SrHgO2 (space group R-3m), +1.5% biaxial strain in the (0001) plane; GGA-PBEsol; shear modulus (Hill average) 15.85 GPa; Young's modulus (Hill average) 43.53 GPa; elastic constant C11 73.79 GPa; elastic constant C12 29.32 GPa; elastic constant C13 45.96 GPa
Heusler LuPd₂Sn; PET-OMAD-S (machine-learned potential); shear modulus (Hill average) 31.18 GPa; Young's modulus (Hill average) 86.11 GPa; elastic constant C11 142.8 GPa; elastic constant C12 109.2 GPa; elastic constant C44 47.13 GPa; Poisson's ratio (Hill average) 0.381
cubic ordered In₀.₇₅Ga₀.₂₅Sb (space group P-43m, no. 215); MACE-MPA-0 (machine-learned potential); shear modulus (Hill average) 19.07 GPa; Young's modulus (Hill average) 49.83 GPa; highest zone-centre vibration of the computed cell 187.2 cm⁻¹; energy of mixing from InSb and GaSb in the F-43m structure 2.896 meV/atom; Poisson's ratio (Hill average) 0.307; Vickers hardness (empirical estimate) 2.879 GPa
tetragonal N₂ScY (space group P-4m2, no. 115); PET-OMat-S+D3(BJ) (machine-learned potential); shear modulus (Hill average) 36.62 GPa; Young's modulus (Hill average) 100.3 GPa; elastic constant C11 193.0 GPa; elastic constant C12 81.54 GPa; elastic constant C13 116.9 GPa; elastic constant C33 140.7 GPa
CdZnS2 (space group P3m1); PET-OMAD-S (machine-learned potential); shear modulus (Hill average) 23.29 GPa; Young's modulus (Hill average) 62.50 GPa; elastic constant C11 94.73 GPa; elastic constant C12 50.75 GPa; elastic constant C13 45.53 GPa; elastic constant C33 122.7 GPa
rock-salt CdS (space group Fm-3m); CHGNet 0.3.0 (machine-learned potential); shear modulus (Hill average) 15.89 GPa; Young's modulus (Hill average) 44.52 GPa; elastic constant C11 102.0 GPa; elastic constant C12 61.88 GPa; elastic constant C44 13.57 GPa; Poisson's ratio (Hill average) 0.401 [experiment: CdS (hexagonal, P63mc): shear modulus = 15 GPa (polycrystal, 293 K), Young's modulus = 42 GPa (293 K, polycrystal average from single-crystal data), Poisson's ratio = 0.38 (polycrystal, 293 K)]
trigonal tellurium (space group P3₁21, no. 152); r²SCAN+D3(BJ); shear modulus (Hill average) 15.47 GPa; Young's modulus (Hill average) 37.66 GPa; elastic constant C11 30.45 GPa; elastic constant C12 7.20 GPa; elastic constant C13 21.70 GPa; elastic constant C33 70.33 GPa [experiment: shear modulus = 15.5 GPa (trigonal, polycrystal, 293 K), Young's modulus = 41.2 GPa (291 K), C11 = 33 GPa, C12 = 9.1 GPa (single crystal), C13 = 25.7 GPa (single crystal), C33 = 71.7 GPa (trigonal, single crystal, 298 K)]
tetragonal Al₅CuTa₂ (space group P4/mmm, no. 123); PET-OMAD-S (machine-learned potential); shear modulus (Hill average) 79.01 GPa; Young's modulus (Hill average) 196.0 GPa; elastic constant C11 202.3 GPa; elastic constant C12 123.1 GPa; elastic constant C13 64.16 GPa; elastic constant C33 227.6 GPa
rhombohedral MgSSeZn (space group R3m, no. 160); GGA-PBEsol; shear modulus (Hill average) 21.91 GPa; Young's modulus (Hill average) 58.58 GPa; elastic constant C11 94.13 GPa; elastic constant C12 42.61 GPa; elastic constant C13 39.02 GPa
cubic boron arsenide, external pressure of 16 GPa; GGA-PBEsol; shear modulus (Hill average) 146.2 GPa; Young's modulus (Hill average) 353.6 GPa; elastic constant C11 350.7 GPa; elastic constant C12 128.9 GPa; elastic constant C44 175.8 GPa [experiment: BAs (F-43m) at ambient pressure: C12 = 76 GPa (single crystal, 295 K, picosecond interferometry); BAs (cubic, F-43m) at ambient pressure: Young's modulus = 388 GPa (single crystal), C11 = 285 GPa (single crystal, 298 K), C44 = 149 GPa (single crystal, 298 K); BAs (zinc blende, F-43m) at ambient pressure: shear modulus = 128 GPa (single crystal, from measured elastic constants)]
NbP (space group I41md), at 3 GPa; GGA-PBEsol; shear modulus (Hill average) 117.4 GPa; Young's modulus (Hill average) 298.1 GPa; elastic constant C11 364.4 GPa; elastic constant C12 180.8 GPa; elastic constant C13 146.4 GPa; elastic constant C33 288.4 GPa [experiment: NbP (tetragonal non-centrosymmetric, I41md) at ambient pressure: C11 = 350 GPa (single crystal, 77 K, ultrasound pulse-echo), C33 = 270 GPa (single crystal, 77 K, ultrasound pulse-echo)]
trigonal Al₂NP (space group P3m1, no. 156); GGA-PBEsol; shear modulus (Hill average) 56.40 GPa; Young's modulus (Hill average) 145.8 GPa; elastic constant C11 187.7 GPa; elastic constant C12 78.55 GPa; elastic constant C13 68.39 GPa; elastic constant C33 252.0 GPa